First-principles data

| crystal | symmetry | system | method | remark | result | experiment |
|---|---|---|---|---|---|---|
| InLiP$_2$Rb$_2$ | #72 | - | r2SCAN+rVV10 | - | CBM effective mass 0.23 mₑ | - |
| ClCsEuI$_2$ | #127 | - | r2SCAN+rVV10 | - | DOS effective mass m$_d$* of the conduction band 0.70 mₑ; effective conduction band density of states (300 K) 1.5e+19 cm^-3; CB1–CB2 separation within the CBM spin channel 0.17 eV; effective mass of holes 15 mₑ; valence-band density-of-states effective mass 14 mₑ; N$_V$ (300 K) 1.3e+21 cm^-3 | - |
| Zn2AlO2N | Cmc21 | - | GW (G0W0@r2SCAN) | - | theoretical band gap 3.9 eV | - |
| N$_4$SiSnZn$_2$ | #31 | P$_{\mathrm{Si}}$ | r2SCAN with HSE06 band edges | - | (0/+) donor level above the valence band 2.52 eV; (0/+) donor level below the conduction band 0.03 eV | - |
| O$_7$Sc$_2$V$_2$ | #12 | (010)-oriented surface, d$_{slab}$ = 13.3 Å | r2SCAN meta-GGA | - | specific surface energy 1.4 J/m2 | - |
| ordered Hf$_{0.5}$Zr$_{0.5}$O$_2$ | #7 | Y$_{\mathrm{Zr}}$-Ti$_{\mathrm{Hf}}$ pair, alloy in an ordered configuration | HSE06 hybrid DFT | the host may rearrange around Ti_Hf–Y_Zr(+1) | pair binding energy (Ti$_{\mathrm{Hf}}^{+}$ + Y$_{\mathrm{Zr}}^{0}$ ⇌ (Ti$_{\mathrm{Hf}}$-Y$_{\mathrm{Zr}}$)$^{+}$, positive = bound) 0.35 eV | - |
| O$_4$SiZn$_2$ | #61 | - | r2SCAN meta-GGA | - | B$_0$ 121 GPa | - |
| non-crystalline Hf$_{0.68}$Lu$_{0.32}$O$_{0.74}$N$_{0.74}$ | - | - | r2SCAN+rVV10 | a learned potential made the glass | material density 9.76 g/cm^3 | - |
| Rb2CaBr2I2 | I4/mmm | - | rev-vdW-DF2 | - | CBM effective mass 0.32 mₑ | - |
| F$_3$OSb | #2 | - | r2SCAN+rVV10 | without LO-TO splitting | highest-frequency Γ mode without LO–TO splitting 872 cm^-1 | - |
| Ag$_2$La | #74 | (001)-oriented surface, terminated by 2 Ag, with La beneath | r2SCAN meta-GGA | - | displacement of surface silver atoms away from the middle of the slab -0.06 Å | - |
| GeTe$_2$Ti$_6$ | #189 | - | r2SCAN meta-GGA | - | net spin moment 0.3 μ_B/atom | - |
| Sr3CrSn2O9 | C2/m | - | r2SCAN+U | - | principal EFG component V$_{zz}$ at the Cr site -7.74 ×10²¹ V/m²; EFG asymmetry parameter η at the Cr site 0.08; unsigned quadrupole coupling constant (QCC) of Cr 28.1 MHz; frequency of the uppermost Cr NQR line 14.0 MHz; principal EFG component V$_{zz}$ at the Sn site -2.73 ×10²¹ V/m²; EFG asymmetry parameter η at the Sn site 0.25 | - |
| NbRu$_3$Ti$_4$ | #47 | - | r2SCAN meta-GGA | - | absorptive part of the interband relative permittivity at 3 eV 23; absorptive part of the interband relative permittivity at 5 eV 13 | - |
| Al$_3$Hf$_2$Mn | #166 | - | r2SCAN meta-GGA | metallic, and in good metals electrons carry most of the heat | B/G 1.22; v$_l$ 5.60 km s⁻¹; speed of sound (transverse waves) 3.50 km s⁻¹; Debye sound velocity v$_D$ 3.86 km s⁻¹; T$_D$ 447 K; lower limit of lattice thermal conductivity 1.1 W/mK | - |
| BaPdZn$_3$ | #63 | - | r2SCAN meta-GGA | - | formation energy per atom -0.3 eV/atom | - |
| Tl2ThI2Br4 | C2/m | - | r2SCAN+rVV10 | - | unsigned quadrupole coupling constant (QCC) of Br 17.8 MHz; frequency of the uppermost Br NQR line 9.37 MHz | - |
| La$_5$Pd | #65 | - | r2SCAN meta-GGA | metallic, and in good metals electrons carry most of the heat | B/G 2.04; v$_l$ 2.70 km s⁻¹; speed of sound (transverse waves) 1.47 km s⁻¹; Debye sound velocity v$_D$ 1.64 km s⁻¹; T$_D$ 152 K; lower limit of lattice thermal conductivity 0.30 W/mK | - |
| BeZnPo2 | I-42d | - | HSE06+D3 | - | theoretical minimum vertical gap between the valence and conduction bands 1.65 eV; theoretical fundamental gap including spin–orbit effects 0.79 eV; D$_{calc}$ 7.65 g/cm^3; energy above the convex hull of competing phases 6 meV atom⁻¹ | - |
| AgMg$_6$Rh$_5$ | #65 | - | r2SCAN meta-GGA | - | ε$_1$ at 633 nm -8.2; ε$_2$ at 633 nm 17 | - |
| CN$_4$Nb$_4$Ti | #156 | - | MACE-MPA-0 (machine-learned potential) | - | lowest Γ-point phonon frequency excluding acoustic modes (imaginary reported as negative) 65.43 cm^-1 | - |
| L12 Rh$_3$Ta | #221 | - | BLYP | - | net spin moment 0.0 μ_B/atom | - |
| β-Zn2P2O7 | C2/m | - | r2SCAN meta-GGA | - | mean atomic volume 11 Å3/atom | Zn2P2O7 (C2/c): volume 10.96 Å³/atom (diffraction) |
| C$_{15}$H$_{16}$N$_2$O$_5$S | #2 | - | r2SCAN+rVV10 | - | mean atomic volume 10 Å3/atom | - |
| Ag$_6$Al$_3$Mg | #11 | - | r2SCAN meta-GGA | - | average energy of a set of vacancies 0.34 eV | - |
| InPd$_3$Sn | #12 | (100)-oriented surface, d$_{slab}$ = 14.6 Å | HSE06 hybrid DFT | doubtful: it includes the strain energy of another functional's geometry | specific surface energy 0.9 J/m2 | - |
| Nb$_2$SiZr | #63 | - | r2SCAN meta-GGA | - | unsigned quadrupole coupling constant (QCC) of Nb 35.8 MHz; frequency of the uppermost Nb NQR line 5.70 MHz; principal EFG component V$_{zz}$ at the Si site -0.91 ×10²¹ V/m²; EFG asymmetry parameter η at the Si site 0.20 | - |
| CuRbSSe$_2$Zr | #63 | - | r2SCAN meta-GGA | - | mean atomic volume 24 Å3/atom | - |
| cinnabar (HgS) | P3221 | interstitial H | r2SCAN+rVV10 with HSE06 band edges | - | (-/+) transition level above the valence band 1.92 eV; (-/+) transition level below the conduction band 0.29 eV | - |
| Im$\bar{3}$m Nb(110) on top of R$\bar{3}$m KLaO$_2$(10$\bar{1}$4), coincidence cell 3 | - | - | r2SCAN+rVV10 | this method failed a lab check: work of separation | work of separation 1.12 J/m2 | - |
| C$_{12}$H$_{24}$Br$_2$FeN$_{24}$O$_6$ | #2 | (1$\bar{1}$0)-oriented surface, terminated by O (out of NO$_2$), with H (out of 3 H), H, H (out of 3 H), Br (out of BrO), O (out of BrO), 2 H (out of 3 H), 2 H (out of 3 H), H, NO (out of NO$_2$) and C$_2$N beneath | r2SCAN+rVV10 | - | specific surface energy 0.2 J/m2 | - |
| O$_4$Sn$_3$ | #135 | - | r2SCAN meta-GGA | - | m$_h$ (∥ ab) 1.5 mₑ; hole eff. mass (c direction) 1.4 mₑ | - |